| crystal | space group | measured | theory | volume [Å³ per atom] |
|---|---|---|---|---|
| magnesium oxide | P6_3/mmc, No. 194 | MgO (Fm-3m): volume = 9.33 Å³/atom (diffraction) | DFT-r2SCAN | 9 |
| Cs2CuAuCl2Br4 | I4/mmm | - | DFT-HSE06 | 34 |
| Ag2PO3F | C2/c | volume = 13.63 Å³/atom (293 K, diffraction) | DFT-r2SCAN | 13 |
| RbTl2Br4 | P2/m, No. 10 | - | r2SCAN+rVV10 | 42 |